* Ag₃SnSe₂S₂ (space group C2, no. 5): r2SCAN+rVV10 EFG tensor eigenvalue Vzz for Sn -0.29 ×10²¹ V/m², asymmetry parameter η of the Sn EFG tensor 0.32, EFG tensor eigenvalue Vzz for Se 24.1 ×10²¹ V/m², asymmetry parameter η of the Se EFG tensor 0.12, EFG tensor eigenvalue Vzz for S 10.3 ×10²¹ V/m², asymmetry parameter η of the S EFG tensor 0.04
* La12Fe5C15 (space group P-62m): r²SCAN per-atom electron population of the occupied C(2p) states 3.1, normalized first moment of the occupied C 2p projected density of states about EF -3.41 eV
* Ti4Cu2O (space group Fd-3m): r²SCAN formation energy from the elements -0.97 eV atom⁻¹
* CuNbO₃ (space group P2₁/c, no. 14): r²SCAN bulk elastic modulus 185 GPa
* ScRhAl₂ (space group Cmcm, no. 63): r²SCAN imaginary part of the interband dielectric function at 0.5 eV 56, imaginary part of the interband dielectric function at 0.75 eV 43, imaginary part of the interband dielectric function at 1 eV 29, imaginary part of the interband dielectric function at 1.25 eV 27, imaginary part of the interband dielectric function at 1.5 eV 22, imaginary part of the interband dielectric function at 2 eV 14
* vanadium dioxide (VO₂) (space group Pca2₁, no. 29): r2SCAN+U me* along b 1.4 mₑ, electron effective mass along the a axis 1.8 mₑ, effective electron mass in the c direction 3.5 mₑ
* YVSi (space group P4/nmm, no. 129): r²SCAN Y local moment 0.21 μB
* silver tungsten sulfide (Ag₂WS₄) (space group I4̄2m, no. 121): PBEsol, with the gap widened to HSE06's ion-clamped dielectric constant (Eg increased to the HSE06 value) 5.9, static relative permittivity εr with the bandgap opened to match HSE06 6.4
* La2Pd3CuSi4 (space group P-4m2): r²SCAN (remark: doubtful) DOS near EF (about ±0.2 eV) 0.428 states/eV per atom
* Zn2Sb3As (space group P21/c), temperature: 600, bands: hse06, carriers: holes, doping: 19: strained cells' levels (r2SCAN, without spin-orbit coupling) valence-band deformation potential 2.6 eV
* BaMg₄Si₃ (space group P4/mmm, no. 123): HSE06 + SOC intrinsic charge-carrier density (ni, 300 K) 1.4e+20 per cm³, intrinsic charge-carrier density (ni, 600 K) 1.7e+20 per cm³, intrinsic charge-carrier density (ni, 900 K) 2.3e+20 per cm³
* ordered RbBr₀.₆₂₅Cl₀.₃₇₅ (space group R3̄m, no. 166): r2SCAN+rVV10 formation energy from the elements -2.09 eV atom⁻¹
* tau-manganese aluminum(110) surface: r²SCAN surface energy γ 1.79 J/m²
* AgTaI₆ (space group C2/m, no. 12): rev-vdW-DF2 formation energy from the elements -0.65 eV atom⁻¹
* sulfur(IV) oxide (SO₂) (space group P2₁, no. 4): rev-vdW-DF2 volume 17.7 Å3/atom; vs measured: SO2 (Aea2): volume = 18.45 Å³/atom (143 K, diffraction)
* spurrite (Ca₅Si₂O₈(CO₃)), vacancy on the calcium sublattice (V_Ca), Wyckoff 4e, x = 0.33, y = 0.01, z = 0.13: HSE06 trap level Et − Ev (2-/1-) 0.92 eV, trap depth Ec − Et (2-/1-) 5.47 eV